Within r2SCAN meta-GGA, cubic Ir-Co-Ga compound Ir2CoGa (space group Fm-3m, no. 225) is found to have an energy above hull of 33 meV/atom, a cohesive energy of 5.64 eV/atom, a states at Fermi level of 1.08 per eV per atom, an unenhanced Sommerfeld coefficient of 10.16 mJ/(mol K²), a density of 15.98 g/cm³ and a formation energy with spin-orbit coupling of -0.168 eV/atom.

hexagonal Sc-Ni-In compound ScNi2In (space group P63/mmc, no. 194) was studied in r2SCAN meta-GGA, where its energy above hull equals 31 meV/atom, its cohesive energy equals 4.37 eV/atom, its states at Fermi level equals 0.66 per eV per atom, its unenhanced Sommerfeld coefficient equals 6.20 mJ/(mol K²) and its density equals 7.39 g/cm³.

Within r2SCAN meta-GGA, tetragonal hafnium silver antimonide Hf10AgSb5 (space group I422, no. 97) is found to have an energy above hull of 0.0 meV/atom, a cohesive energy of 5.45 eV/atom, a states at Fermi level of 0.50 per eV per atom, an unenhanced Sommerfeld coefficient of 18.7 mJ/(mol K²), a density of 12.24 g/cm³ and a formation energy with spin-orbit coupling of -0.496 eV/atom.

Within r2SCAN meta-GGA, tetragonal calcium lanthanum indium oxide Ca2LaInO (space group P4/mmm, no. 123) is found to have an energy above hull of 23 meV/atom, a cohesive energy of 4.27 eV/atom, a states at Fermi level of 0.14 per eV per atom, an unenhanced Sommerfeld coefficient of 1.65 mJ/(mol K²) and a density of 4.79 g/cm³.

tetragonal dysprosium platinum germanide DyPt2Ge2 (space group I4/mmm, no. 139) was studied in r2SCAN meta-GGA (remark: 4f levels left out), where its energy above hull equals 89 meV/atom, its states at Fermi level equals 0.47 per eV per atom, its unenhanced Sommerfeld coefficient equals 5.60 mJ/(mol K²), its density equals 12.58 g/cm³ and its formation energy with spin-orbit coupling equals -0.836 eV/atom.

In experiments on Sc2S3 (Fddd), the standard entropy is 29.5 cal/(mol K) (298 K). rhombohedral scandium sulfide Sc2S3 (space group R-3c, no. 167) was studied in DFT (PBEsol), where its lowest optical phonon at the zone centre (negative if imaginary) equals 105.5 cm⁻¹, its mean linear thermal expansion coefficient at 300 K equals 7.288 10⁻⁶/K, its mean Grüneisen parameter at 300 K equals 1.051, its heat capacity at constant pressure at 300 K equals 113.55 J/(mol K) and its entropy at 298.15 K equals 135.85 J/(mol K).

orthorhombic Y-Pt-Au compound Y5Pt2Au2 (space group Cmce, no. 64) was studied in r2SCAN meta-GGA, where its energy above hull equals 32 meV/atom, its cohesive energy equals 5.34 eV/atom, its states at Fermi level equals 0.73 per eV per atom, its unenhanced Sommerfeld coefficient equals 15.48 mJ/(mol K²), its density equals 9.36 g/cm³ and its formation energy with spin-orbit coupling equals -1.040 eV/atom.

Within r2SCAN meta-GGA, cubic zirconium zinc carbide Zr3Zn3C (space group Fd-3m, no. 227) is found to have a heat capacity at constant pressure at 300 K of 163.1 J/(mol K), a specific heat at 300 K of 0.339 J/(g K) and an electrons part of heat capacity of 2.8 J/(mol K).

Within r2SCAN+rVV10, CaGa2Sb2 (space group R-3m) is found to have an energy above hull of 14 meV/atom, a cohesive energy of 3.32 eV/atom, a states at Fermi level of 0.04 per eV per atom, an unenhanced Sommerfeld coefficient of 0.45 mJ/(mol K²), a density of 5.11 g/cm³ and a formation energy with spin-orbit coupling of -0.543 eV/atom.

Measurements on unstrained NiSi (Pnma) find a Sommerfeld coefficient of 1.73 mJ/(mol K²). orthorhombic nickel silicide NiSi (space group Pmmn, no. 59) (sheared by +5.4% between the [010] and [100] axes) was studied in PBEsol+DMFT, where its electronic heat capacity coefficient γ equals 1.428 mJ/(mol K²).

Within PBEsol+DMFT, tetragonal Ta-Pt-Pd compound Ta4Pt5Pd (space group P4/mmm, no. 123) (uniaxial [100] strain of +1.5%) (remark: doubtful: the k-mesh, or the interpolation on it, may be too coarse) is found to have an electronic heat capacity coefficient γ of 16.60 mJ/(mol K²).

In the lab, Te (P3121) at ambient pressure shows a linear thermal expansion coefficient of 16.77 10⁻⁶/K (298 K), a linear thermal expansion coefficient of 27 10⁻⁶/K (in the basal plane, 293 to 333 K) and a Grüneisen parameter of 1.28 (thermodynamic). In the lab, Te (hexagonal, P3121) at ambient pressure shows a heat capacity of 25.5 J/(mol K) and a standard entropy of 11.88 cal/(mol K). Within DFT (PBEsol), trigonal Te (space group P3121, no. 152) (external pressure of 1 GPa) is found to have a lowest optical phonon at the zone centre (negative if imaginary) of 79.98 cm⁻¹, a mean linear thermal expansion coefficient at 300 K of 11.65 10⁻⁶/K, a thermal expansion coefficient across the c axis at 300 K of 15.16 10⁻⁶/K, a mean Grüneisen parameter at 300 K of 1.082, a heat capacity at constant pressure at 300 K of 24.78 J/(mol K) and an entropy at 298.15 K of 48.08 J/(mol K).

tetragonal W-Ir-Pt compound W2IrPt (space group P4/mmm, no. 123) was studied in PET-OMAD-S (machine-learned potential), where its entropy at 298.15 K equals 144.88 J/(mol K).

rhombohedral cesium protactinium uranium oxide Cs2PaU3O12 (space group R-3m, no. 166) was studied in r2SCAN meta-GGA, where its energy above hull equals 10 meV/atom, its cohesive energy equals 6.53 eV/atom, its states at Fermi level equals 0.60 per eV per atom, its unenhanced Sommerfeld coefficient equals 25.4 mJ/(mol K²), its density equals 6.59 g/cm³ and its formation energy with spin-orbit coupling equals -3.340 eV/atom.

triclinic Pd2PtTeS4Se (space group P1, no. 1) was studied in PBEsol+DMFT, where its electronic heat capacity coefficient γ equals 8.253 mJ/(mol K²).

half-Heusler TiPtGe was studied in PET-OMAD-S (machine-learned potential), where its mean linear thermal expansion coefficient at 300 K equals 7.388 10⁻⁶/K, its mean Grüneisen parameter at 300 K equals 1.564, its heat capacity at constant pressure at 300 K equals 70.14 J/(mol K) and its entropy at 298.15 K equals 93.00 J/(mol K).